At the r2SCAN level, 121Sb Mössbauer spectroscopy of InPt$_6$Sb [P4/mmm, #123] shows an isomer shift at Sb nuclei (InSb standard) of 0.65 mm/s, a quadrupolar coupling constant at the Sb nucleus of -0.02 mm/s, an electric field gradient V$_{zz}$ at Sb of 0.055 ×10²¹ V/m² and an asymmetry parameter η of the Sb EFG tensor of 0.00.
At the r2SCAN level, silver metavanadate (AgVO$_3$) [R$\bar{3}$, #148] (at 300 K) shows a single-grain lattice thermal conductivity κ$_l$ (a axis, 100 nm grain) of 2.4 W m⁻¹ K⁻¹, a κ$_L$ along b in a single 100 nm grain of 2.4 W m⁻¹ K⁻¹ and an intragrain lattice thermal conductivity along c for a grain size of 100 nm of 1.3 W m⁻¹ K⁻¹.
At the r2SCAN level, TiNa$_2$Te$_3$O$_{12}$ [C2/m, #12] shows an electric field gradient V$_{zz}$ at Na of 2.04 ×10²¹ V/m², an asymmetry parameter η of the Na EFG tensor of 0.19, a size of the Na NMR quadrupolar coupling C$_Q$ of 5.13 MHz, a highest nuclear quadrupole resonance frequency of sodium of 2.58 MHz, an electric field gradient V$_{zz}$ at Ti of 2.00 ×10²¹ V/m² and an asymmetry parameter η of the Ti EFG tensor of 0.80.
At the HSE06 level, a (001)-oriented surface of iridium sesquisulfide (Ir$_2$S$_3$) [Pbcn, #60] (terminated by a half-occupied layer of S, with S and Ir beneath, from the bulk band edges) shows a surface IP of 6.44 eV.
According to PET-OMat-S (machine-learned potential), AuZn$_{2}$AlTe$_{4}$ [I$\bar{4}$2m] has a lowest zone-centre optic mode frequency (negative when imaginary) of 28.42 cm^-1, a lattice thermal conductivity (κ$_{xx}$ + κ$_{yy}$ + κ$_{zz}$)/3 at 300 K of 1.003 W m⁻¹ K⁻¹, a κ$_{lat}$ ⊥ c at 300 K of 1.080 W m⁻¹ K⁻¹, a c-axis κ$_{lat}$ at 300 K of 0.847 W m⁻¹ K⁻¹ and an average lattice thermal conductivity of the isotopically pure crystal at 300 K of 1.011 W m⁻¹ K⁻¹.
According to r2SCAN+rVV10 shifted to the HSE06 gap, In$_5$AgS$_8$ [P$\bar{4}$2m, #111] has a n(0) of 2.41, a high-frequency dielectric constant of 5.80, a refractive index at a wavelength of 589 nm of 2.64, a long-wavelength refractive-index anisotropy of 0.038, a Δn at 589 nm of 0.171 and a direct absorption onset at α = 1 μm⁻¹ of 1.89 eV.
At the r2SCAN with HSE06 band edges level, Cl on O's site in Sr4Cu2O7 [P21/c] (site 4e at 0.31 0.73 0.19, in equilibrium with the phases into which the crystal would decompose) (remark: further charges may be stable) shows an energy of formation for net charge 0 with the electron chemical potential at the VBM of 1.86 eV and an energy of formation for net charge -1 with the electron chemical potential at the VBM of 4.60 eV.
According to r2SCAN+U, Ce$_2$NCl$_3$ [Ibam, #72] has a conduction-band density-of-states effective mass of 43 m0, a conduction-band effective DOS at 300 K of 7.1e+21 per cm³, a separation between the lowest conduction band and the next one of the same spin of 0.00 eV, a m$_h$* (DOS) of 49 m0, a VB effective density of states at 300 K of 8.7e+21 per cm³ and an energy offset ΔE to the next same-spin valence band of 0.00 eV.
At the r2SCAN+SOC level, In$_5$CuS$_8$ [P$\bar{4}$2m, #111] shows a VB spin splitting of 0.00 meV, a spin splitting of the conduction band of 0.00 meV and a spin-splitting coefficient α for conduction electrons of 0.07 eV Å.
At the r2SCAN level, Ga$_3$Ni$_5$Si$_2$ [Cmcm, #63] shows a density of states at the Fermi energy of 0.34 per eV per atom.
According to HSE06, LiWRuRh [F-43m] has a calculated density of 12.31 g/cm^3.
At the r2SCAN level, Rh$_2$CaB$_2$ [Fddd, #70] shows an atomic volume of 14.4 Å³ per atom. Measurements on it find a volume of 14.29 Å³/atom (diffraction).
According to r2SCAN, PbSrGeO$_4$ [P2$_1$2$_1$2$_1$, #19] (at 600 K) has a single-grain lattice thermal conductivity κ$_l$ (a axis, 100 nm grain) of 0.85 W m⁻¹ K⁻¹, a κ$_L$ along b in a single 100 nm grain of 0.84 W m⁻¹ K⁻¹ and an intragrain lattice thermal conductivity along c for a grain size of 100 nm of 0.92 W m⁻¹ K⁻¹.
According to B3LYP, AlSbGa$_2$Se$_4$Te$_2$ [R3m, #160] (1 + 1 superlattice) has a theoretical band gap E$_g$ of 0.82 eV.
According to r2SCAN with HSE06 band edges, an oxygen-on-fluorine antisite defect in rhombohedral lanthanum oxyfluoride [R$\bar{3}$m, #166] (remark: further charges may be stable) has a number of unpaired electrons in the 0 charge state of 1 and a number of unpaired electrons in the -1 charge state of 0.00.
At the r2SCAN level, titanium orthosilicate (TiSiO$_4$) [F$\bar{4}$3m, #216] shows a theoretical band gap E$_g$ of 4.58 eV.